Calculated properties

DFT-PBEsol gives tetragonal Ru₂Ni (I4/mmm, No. 139) a lowest optical phonon at the zone centre (negative if imaginary) of 178.6 cm⁻¹, a resistivity from phonons at 300 K (in the basal plane) of 9.488 μΩ cm, a resistivity from phonons at 300 K (along c) of 15.86 μΩ cm, an electron-phonon coupling constant λ of 0.508 and an electrons' mean free path at 300 K of 5.234 nm.
DFT-r2SCAN gives tetragonal Hf₃Fe₂Au (P4/mmm, No. 123) a largest spin moment within a sphere of 1.59 μB.
PET-OMat-S (machine-learned potential) predicts that orthorhombic V₅Fe₂Ru (Cmmm, No. 65) has a bulk modulus of 202 GPa.
HISS predicts that tetragonal Ag₂CuAl (P4/mmm, No. 123) (remark: doubtful: it relaxed to a cell whose proportions differ from the given one's by over 8%) has an elastic constant C44 of 74.95 GPa.
r2SCAN+rVV10 predicts that monoclinic La₃AsNS (P2₁/m, No. 11) has a mean Bader charge (La) of 1.63 e, a mean Bader charge (As) of -1.79 e, a mean Bader charge (N) of -1.67 e and a mean Bader charge (S) of -1.44 e.
TPSSh gives half-Heusler ScPtSb (-3% biaxial strain in the (110) plane) a theoretical band gap of 0.73 eV.
DFT-r2SCAN gives Fe2NiCu (P4mm) a unscreened plasma energy of free electrons of 6.28 eV, a least unscreened plasma energy over polarisations of 5.95 eV, a lowest plasmon of 11.46 eV, a plasmonic quality −ε1/ε2 at 633 nm of 0.50, a sunlight absorbed by an opaque piece of 33 % and a daylight through a 10 nm film of 24 %.
r2SCAN+U gives cubic Rb₂UBr₆ (Fm3̄m, No. 225) a magnetisation of 0.069 T.
r2SCAN+rVV10 gives monoclinic ZrCrSe₄ (P2/m, No. 10) a formation energy of -1.06 eV per atom.
DFT-r2SCAN predicts that hexagonal HfCuAl (P6̄2m, No. 189) has a unscreened plasma energy of free electrons of 2.17 eV, a least unscreened plasma energy over polarisations of 2.09 eV, a lowest plasmon of 15.90 eV, a sunlight absorbed by an opaque piece of 42 %, a daylight through a 10 nm film of 19 % and a width of hyperbolic range of 0.00 eV.
Experimentally, ZnO (P63mc) has a volume of 11.90 Å³/atom (293 K, diffraction). rigid-ion Morse (force field) predicts that rock-salt ZnO (Fm-3m) has a volume of 9.1 Å³ per atom.
DFT-r2SCAN gives rhombohedral Y₄Te₂Se (R3̄m, No. 166) a volume of 29.0 Å³ per atom.